DFT results

YV4Ag3O12 (C2/m) by PBE+U -> largest atomic spin magnetic moment 1.010 Bohr magnetons
ScOCl (R-3m) by r2SCAN+rVV10 -> average volume per atom 16.2 Å^3/atom
Co2AsS3 (P2_1) by DFT-PBEsol -> average volume per atom 13.4 Å^3/atom
CaVO3 (Pnma) by DFT (r2SCAN) -> elastic shear modulus 43 GPa, Young's modulus 111 GPa
CsKCa2F6 (Imm2) by r2SCAN0 -> theoretical smallest direct band-gap energy Eg,dir 10.14 eV, mass density 3.47 g/cm^3, energy relative to competing phases 16 meV atom⁻¹
NbWSe4 (Pmn2_1), sheet, 1 ML by PBE+D3(BJ) -> cleaving energy 0.67 J m-2
Cd5(BO3)3Cl (Cm) by DFT (r2SCAN) -> formation enthalpy -1.87 eV/atom
ZrSSe, sheet by DFT-PBEsol -> theoretical lowest direct band-gap energy E_dir 0.638 eV
TlAgTe (R-3m) by r2SCAN+rVV10 -> average volume per atom 29.4 Å^3/atom [expt.: TlAgTe (Pnma): volume 27.44 Å³/atom (diffraction)]
RbCo2F6 (P42/mmc) by r2SCAN+U -> theoretical energy band gap 1.16 eV
LiGeN (R-3m) by r2SCAN+rVV10 -> mass density 4.12 g/cm^3, atomization energy per atom 3.69 eV/atom
Ti2CAs (R-3m) by DFT-PBEsol -> elastic stiffness c13 139.2 GPa, elastic stiffness c33 211.6 GPa, elastic stiffness c44 96.01 GPa, direction-averaged Drude plasma frequency 4.404 eV, intraband plasma energy for polarisation parallel to the basal plane 4.920 eV, unscreened plasma frequency along c 3.125 eV
half-Heusler LiCdAs by DFT (r2SCAN) -> mass density 5.22 g/cm^3, energy relative to competing phases -73 meV atom⁻¹, atomization energy per atom 2.43 eV/atom
Ca2LaCu6 (P6/mmm) by DFT (r2SCAN) -> Young's modulus 54.3 GPa
KCu3S2 (C2/m) by DFT (r2SCAN) -> static dielectric constant 12.5
Rb2AgScCl6 (Fm-3m) by r2SCAN+rVV10 -> mass density 3.28 g/cm^3, energy relative to competing phases 1 meV atom⁻¹, atomization energy per atom 3.81 eV/atom
CoCl (P63/mmc), start: HSE06 by DFT (HSE06) -> bandgap of the HSE06 calculation used as input to G0W0 1.76 eV
CdAlBiTe (R3m) by DFT (r2SCAN) -> formation enthalpy -0.29 eV/atom
cubic CaF2 by r2SCAN0 -> theoretical lowest direct band-gap energy E_dir 10.88 eV [expt.: smallest direct gap 12.1 eV (far-UV reflectance)]
ZrRu3B (Pm-3m) by DFT (r2SCAN) -> formation enthalpy -0.50 eV/atom
zinc-blende ZnSe (F-43m), -2.4% uniaxial strain along [001], other dimensions held by DFT-PBEsol -> strain energy per atom 4.280 meV atom⁻¹, σ_uniaxial (tensile > 0) -2.223 GPa
CdAl2O4 (Pnma) by MACE-MPA-0 (machine-learned potential) -> formation enthalpy -2.49 eV/atom [expt.: CdAl2O4 (Fd-3m): formation enthalpy -1917 kJ/mol, or -2.838 eV/atom (298 K, Kubaschewski's thermochemical tables)]
InB3N4 (P-43m), biaxial ε∥ = +1.5%, (001) plane by GFN1-xTB (tight binding) (remark: doubtful) -> electron effective mass 0.65 mₑ
Zr2N2S (P-3m1), biaxial ε∥ = -1%, (0001) plane by hybrid DFT (HSE06) -> theoretical energy band gap 1.47 eV [expt.: Zr2N2S (P63/mmc): optical gap 2.9 eV (film, nanostructure, 99 nm, ellipsometry)]
Ca3MgS4 (Pm-3m) by DFT-PBEsol -> reciprocal of the direction-averaged inverse hole effective mass 0.443 mₑ, maximum zone-centre vibrational frequency of the computational cell 284.9 cm⁻¹, E_mix (ref. CaS and MgS, both Fm-3m) 48.32 meV atom⁻¹
α-quartz SiO2 (P3_121), biaxial ε∥ = +2%, (0001) plane by HSE06@PBE -> theoretical energy band gap 7.56 eV [expt.: SiO2 (P3221): optical gap 8.5 eV (the onset of absorption, not the exciton's peak, at 80 K, by optical absorption, on a single crystal)]
RbNaFe2O4 (Pc) by DFT (r2SCAN) -> theoretical smallest direct band-gap energy Eg,dir 2.60 eV
K4SnO4 (P-1) by DFT-PBE -> average volume per atom 21.0 Å^3/atom [expt.: volume 19.83 Å³/atom (diffraction)]
CaNiZnGe2 (I-4m2) by DFT (r2SCAN) -> mass density 5.93 g/cm^3, energy relative to competing phases 18 meV atom⁻¹, atomization energy per atom 3.65 eV/atom, density of states at the Fermi level 0.40 per eV per atom
wurtzite AlP, -3.6% biaxial strain in (11-20), no Poisson relaxation by GW (G0W0@LDA) -> theoretical lowest direct band-gap energy E_dir 3.192 eV [expt.: unstrained AlP (cubic, F-43m): smallest direct gap 3.6 eV (4.2 K, at Γ point)]
CaY2Te2Se (Immm) by r2SCAN+rVV10 -> smallest principal value of ħω_p 3.38 eV, solar-weighted absorptance of a planar surface 56 %, localised surface plasmon Q factor (−ε1/ε2) for 633 nm light 0.00, R at 633 nm 24 %, light transmittance τv of a layer of thickness 200 nm under daylight illumination 3 %, 633 nm reflectivity contrast between light polarizations 35 points
CaEr2Hg6 (P6/mmm) by DFT (r2SCAN) (remark: 4f levels left out) -> theoretical energy band gap 0.00 eV